DFT results

AuGaLi2 [#216]; DFT (PBEsol); near-Fermi-level density of states (DOS, window half-width ≈ 0.2 eV) 0.294 states/eV per atom; average vF 10.41 10⁵ m/s; Hill-averaged shear modulus GH 31.97 GPa; VRH Young's modulus 83.23 GPa; C11 86.20 GPa; C12 61.83 GPa
Ba2Sb2Sn [#71]; r2SCAN+rVV10; ρ_calc 5.93 g/cm3; E_compound − E_competing phases 36 meV/atom; E_coh 3.66 eV per atom; N(EF) 0.40 per eV per atom
CdOSc3 [#221], element: Cd; PBEsol, harmonic; lowest non-acoustic phonon frequency at Γ using the PBEsol functional (negative values denote imaginary modes) 144 cm⁻¹; ω_max(Γ) (PBEsol, no NAC) 466 cm⁻¹; lowest phonon frequency at cell-doubling q-points (PBEsol, negative if imaginary) 89 cm⁻¹; GGA-PBEsol frequency of the leading phonon instability (negative, 0 if absent) 0 cm⁻¹; maximum lattice vibrational frequency at the PBEsol level 466 cm⁻¹; ⟨ωph⟩ from PBEsol 232 cm⁻¹
fluorite-type BaCl2, uniaxial strain ε = -1.5% along [001]; DFT (PBE); lowest ω_opt(Γ) (< 0 if imaginary) 117.2 cm⁻¹; ⟨ε∞⟩ 2.903; orientationally averaged refractive index in the long-wavelength limit 1.704; birefringence (ne − no) -0.005; vs observed: unstrained BaCl2 (α, Pnma): refractive index 1.73 (at 589 nm)
Br6CaCs2Ge [#186]; r2SCAN+rVV10; ΔEf -1.7 eV per atom
Co2F7 [P-1]; r2SCAN+U (remark: the magnetic order is undecided); site magnetic moment (max.) 3.27 μB; magnetization 0.10 T; energetic preference for ferromagnetism over the lowest-lying alternative ordering -131 meV per magnetic atom
B2Ca5Li2N6 [#10]; r2SCAN meta-GGA; ρ_calc 2.61 g/cm3; E_compound − E_competing phases 51 meV/atom; E_coh 4.75 eV per atom
ordered Al0.75Ga0.25Sb [#215]; DFT-LDA; volume 28 Å³ per atom
ordered K0.5Na0.5N3 [#124]; PBEsol, of the electrons alone, at long wavelengths; refr. index 1.648; double refraction 0.270
F6K2Po [#162]; HSE06 hybrid DFT; calculated band gap 6.4 eV
Fe3Li8Pd9 [#166]; r2SCAN meta-GGA (remark: the magnetic order is undecided); site magnetic moment (max.) 3.12 μB; magnetization 0.39 T; modulus of the electron spin polarization P(EF) 29 %; energetic preference for ferromagnetism over the lowest-lying alternative ordering 0.0 meV per magnetic atom
B2FeMn [#26]; DFT (PBE); site magnetic moment (max.) 1.71 μB; magnetization 1.14 T; modulus of the electron spin polarization P(EF) 64 %; energetic preference for ferromagnetism over the lowest-lying alternative ordering 75 meV per magnetic atom; vs observed: B2FeMn (alloy, Pnma): saturation moment per atom 0.6816 μB (magnetometry)